## Gd6AlSb2 in P-62m
PBE results
average volume per atom: 29 Å^3/atom

## β-cristobalite SiO2 in I-42d, -1.5% biaxial strain in the (110) plane
PET-OMAD-S (machine-learned potential) results
average volume per atom: 15 Å^3/atom
expt.: unstrained SiO2 (P3121): volume 12.58 Å³/atom (diffraction)

## Ca₂GeSnTe₄ in Cmc2₁
r2SCAN results
average volume per atom: 32 Å^3/atom

## rock-salt yttrium monosulphide in Fm3̄m, at 0.5 GPa
PET-OMAD-S (machine-learned potential) results
average volume per atom: 20 Å^3/atom
expt.: YS (Fm-3m) at ambient pressure: volume 20.65 Å³/atom (diffraction)

## B2 MgPd
r2SCAN results
average volume per atom: 16 Å^3/atom
expt.: volume 15.19 Å³/atom (diffraction)

## disodium peroxide (Na₂O₂) in P6̄m2
r²SCAN+rVV10 results
average volume per atom: 12 Å^3/atom
expt.: Na2O2 (P-62m): volume 12.48 Å³/atom (diffraction)

## Ni2TiSn in Fm-3m
r2SCAN results
average volume per atom: 14 Å^3/atom
expt.: volume 14.11 Å³/atom (diffraction)

## LiMg₂Sn in Fm3̄m
r2SCAN results
average volume per atom: 21 Å^3/atom

## C₂NSc₂W in P6₃/mmc
r2SCAN results
average volume per atom: 11 Å^3/atom

## BiSr in P6₃/mmc
r2SCAN results
average volume per atom: 40 Å^3/atom

## O₆Th₂Zr in Cm
HSE06 results
average volume per atom: 13 Å^3/atom

## CsCl-type RuZr
MS2 results
average volume per atom: 17 Å^3/atom
expt.: volume 17.21 Å³/atom (diffraction)